Computed values

GeNbO4 (space group Cmmm, no. 65), -2% isotropic strain within the (001) plane; r2SCAN; unit-cell parameter a 6.415 angstrom; b-axis length 6.522 angstrom; c lattice constant 2.958 angstrom; mass per unit volume 6.159 g/cm³; average nearest-neighbour interatomic distance 1.891 angstrom; minimum distance from Nb to its nearest neighbors 1.981 angstrom
Zr6ON2 (space group Pnnm), (102) surface; r2SCAN; work function 2.89 eV
Ag4Mg (space group Immm, no. 71); r2SCAN; unscreened free-electron (Drude) plasma energy 8.29 eV; minimum unscreened ħω_p over polarizations 8.18 eV; lowest-energy plasmon 7.32 eV; plasmonic quality factor −ε_1/ε_2 at 633 nm 4.7; solar absorptivity of the opaque material 12 %; daylight transmittance of a 10 nm film 46 %
Ba2Br8CrRb (space group P2/m, no. 10); r²SCAN+U+rVV10; Rb 4p electron count per atom (filled states) 6.0; rubidium 4p band centre (filled states only, valence band top at zero) -9.58 eV; Ba 5p electron count per atom (filled states) 6.0; barium 5p band centre (filled states only, valence band top at zero) -11.45 eV; Cr 3d electron count per atom (filled states) 4.6; chromium 3d band centre (filled states only, valence band top at zero) -2.26 eV
CdNp3O12Rb2 (space group C2/c, no. 15); r2SCAN; c-axis electron effective mass 38 m0
D019 Fe3Ge (space group P63/mmc); r2SCAN; mass per unit volume 8.13 g/cm³; decomposition energy (negative if stable) 37 meV/atom; atomisation energy per atom 4.51 eV/atom; density of states at the Fermi level 0.53 per eV per atom
trigonal Te (space group P3_121, no. 152); r²SCAN+rVV10; 11 component of the elastic stiffness tensor in Voigt notation 33.6 GPa; 12 component of the elastic stiffness tensor in Voigt notation 9.2 GPa; 13 component of the elastic stiffness tensor in Voigt notation 24.2 GPa; 33 component of the elastic stiffness tensor in Voigt notation 72.3 GPa; 44 component of the elastic stiffness tensor in Voigt notation 32.6 GPa; 14 component of the elastic stiffness tensor in Voigt notation 12.7 GPa [experimental value: C11 32.6 GPa (at room temperature, on a single crystal), C12 9 GPa (single crystal, 293 K, ultrasonic), C13 25 GPa (single crystal, 295 K, sound velocity), C33 71.7 GPa (trigonal, single crystal, 298 K), C44 31.3 GPa (single crystal, 295 K, sound velocity)]
AgHfS4Sc (space group Imma, no. 74); r2SCAN; bulk modulus K 76 GPa
Fe6GaIn (space group P4/mmm); HSE12s (remark: doubtful: it relaxed to a cell whose proportions differ from the given one's by over 8%); theoretical E_gap 0.00 eV
AgGe2InO6 (space group C2/c, no. 15); r2SCAN; 44 component of the elastic stiffness tensor in Voigt notation 34.9 GPa; 55 component of the elastic stiffness tensor in Voigt notation 42.0 GPa; 66 component of the elastic stiffness tensor in Voigt notation 32.3 GPa; 15 component of the elastic stiffness tensor in Voigt notation 24.7 GPa; 25 component of the elastic stiffness tensor in Voigt notation 25.9 GPa; 35 component of the elastic stiffness tensor in Voigt notation 13.8 GPa
AgMg2AlSe4 (space group I-42m); HSE06; theoretical E_gap 2.91 eV
AlCoZr (space group P-62m, no. 189); r2SCAN; partial DOS of Zr 4d states at E_F per eV and Zr atom 0.62; partial DOS of Co 3d states at E_F per eV and Co atom 0.57; partial DOS of Al 3p states at E_F per eV and Al atom 0.40
AgNa2PS4 (space group Pmn2_1, no. 31); HSE06; theoretical E_gap 3.03 eV
F5OV2 (space group P1, no. 1); r²SCAN+U shifted to the HSE06 gap; threshold energy for direct absorption of 1 per micrometer 2.94 eV; theoretical excess of the optical onset over the energy gap 0.03 eV; threshold energy for direct absorption of 10 per micrometer 3.34 eV; α_dir(589 nm) 0.00 per μm; ideal solar cell efficiency for a 0.5 μm thick absorber with direct absorption only 5.2 %
Ag2AuIn (space group Pmmm, no. 47); LDA; density of states within about 0.2 eV of the Fermi energy 0.290 states/eV per atom; average v_F 12.00 10⁵ m/s
AgGaO2 (space group I-42d, no. 122); r²SCAN shifted to the HSE06 gap; refractive index perpendicular to the c axis at 589 nm 2.34; RI at 589 nm (along c) 2.05